Simulation summary

orthorhombic ordered Ge₀.₅Si₀.₅ (space group Iba2)
functional: HSE06
calculated band gap: 0.0 eV
measured: Ge0.5Si0.5 (alloy, amorphous): optical gap 1.45 eV (film, hydrogenated a-Si,Ge:H, about 50 at.% Ge, glow discharge, Tauc plot)

orthorhombic Ag₂Si (space group Immm)
functional: r²SCAN
calculated band gap: 0.0 eV

orthorhombic Ba₂Zn₅In (space group Cmcm)
functional: r²SCAN
calculated band gap: 0.0 eV

monoclinic TaMoReS₆ (space group Cm), 2D sheet, 2 layers
functional: r2SCAN+D3(BJ)
calculated band gap: 0.8 eV

monoclinic (H₃O)₂SO₄·6H₂O (space group Cc)
functional: HSE06
calculated band gap: 7.2 eV

triclinic GaSe₂ (space group P-1)
functional: GW (G0W0 from r2SCAN)
calculated band gap: 1.8 eV

rhombohedral RhPtCu₂ (space group R3m), (11-20) surface plane, 5.3 Å film
functional: r2SCAN+SOC
calculated band gap: 0.0 eV

BaVNiSb2 (space group I-4m2)
functional: PBEsol
calculated band gap: 0.0 eV

SrCa2(PO4)2 (space group R-3m)
functional: HSE06
calculated band gap: 7.5 eV

orthorhombic Ge₂N₂O (space group Cmc2₁)
functional: HISS
calculated band gap: 5.4 eV

Sc2RhCu (space group Fm-3m)
functional: r²SCAN
calculated band gap: 0.0 eV

trigonal AuGeSb (space group P3m1), on the lattice of AuGeAs
functional: HSE06
calculated band gap: 0.0 eV

orthorhombic InAl₂PAs₂ (space group Imm2), at 4 GPa
functional: PBEsol
calculated band gap: 1.4 eV

monoclinic NiAg₅In₄ (space group C2/m), +2.4% biaxial strain in the (001) plane, other dimensions held
functional: HSE06
calculated band gap: 0.0 eV

GeTiO3 (space group P4mm)
functional: r²SCAN
calculated band gap: 1.9 eV

MgZn3O4 (space group Cmcm)
functional: PBEsol
calculated band gap: 1.4 eV
measured: MgZn3O4 (alloy, P63mc): band gap 3.83 eV (film, optical absorption)

monoclinic ordered Cs₂CaTe₀.₅S₁.₅ (space group Cm)
functional: HSE12
calculated band gap: 3.5 eV

rhombohedral ordered Cs₁.₅K₀.₅O₃ (space group R-3c)
functional: HSE06
calculated band gap: 0.0 eV

2H-LiNbS₂
functional: HSE06
calculated band gap: 1.1 eV

orthorhombic ordered K₀.₆₂₅Na₀.₂₅Li₀.₁₂₅Si (space group Pbca)
functional: r²SCAN
calculated band gap: 2.0 eV

monoclinic ordered NbSe₀.₇₅S₁.₂₅ (space group Cm), Cm order with 50% unlike pairs
functional: LDA
calculated band gap: 0.0 eV

monoclinic Lu₂Sc₂HfN₄ (space group Cm)
functional: r²SCAN
calculated band gap: 0.0 eV

orthorhombic Zn₇CoTe₈ (space group Pmm2)
functional: HSE06
calculated band gap: 2.1 eV

orthorhombic RbCuPaSe₃ (space group Cmcm)
functional: HSE06
calculated band gap: 2.1 eV